{"compound": "SrB2", "space_group": "P6/mmm", "method": "DFT-PBEsol", "energy of formation [eV/atom]": 0.13}
{"compound": "In2AsSb", "space_group": "P3m1", "system": "(11-20) facet, 8.9 Å film", "method": "RPBE", "theoretical band gap [eV]": 1.05, "measured": "InAs0.50Sb0.50 (alloy, zinc blende, F-43m): band gap = 0.11 eV (film, 5 K, magneto-infrared transmission)"}